Simulation summary

At the a hybrid's calculation of manganese's light (HSE06 ΔSCF on r2SCAN+U's structure, scaled to measurement) level, Mg25Al2O28 (R-3m, no. 166) shows an energy of Mn²⁺'s emission of 1.76 eV. At the a hybrid's calculation of manganese's light (HSE06 ΔSCF on r2SCAN+U's structure, scaled to measurement) level, (H3O)MgZr2(HSO4)(SO4)5·3H2O (P1, no. 1) shows an energy of Mn²⁺'s emission of 1.935 eV. At the a hybrid's calculation of manganese's light (HSE06 ΔSCF on r2SCAN+U's structure, scaled to measurement) level, Mg6HfS8 (Fm-3m) shows an energy of Mn²⁺'s emission of 1.848 eV. According to a hybrid's calculation of manganese's light (HSE06 ΔSCF on r2SCAN+U's structure, scaled to measurement), Ca2ZnAlO3(PO4) (P21) has an energy of Mn²⁺'s emission of 2.12 eV. At the a hybrid's calculation of manganese's light (HSE06 ΔSCF on r2SCAN+U's structure, scaled to measurement) level, Li2Ag4Ca3Mg3F18 (P4/mbm, no. 127) (ion: Mn2+) shows an energy of Mn²⁺'s emission of 2.23 eV. According to a hybrid's calculation of manganese's light (HSE06 ΔSCF on r2SCAN+U's structure, scaled to measurement), Li2SrBr4 (Imma, no. 74) has an energy of Mn²⁺'s emission of 2.07 eV. According to a hybrid's calculation of manganese's light (HSE06 ΔSCF on r2SCAN+U's structure, scaled to measurement), Mg2HgCdS4 (I-42m) has an energy of Mn²⁺'s emission of 2.127 eV. According to a hybrid's calculation of manganese's light (HSE06 ΔSCF on r2SCAN+U's structure, scaled to measurement), Zn4TiGe2SiN8 (P1, no. 1) has an energy of Mn²⁺'s emission of 2 eV.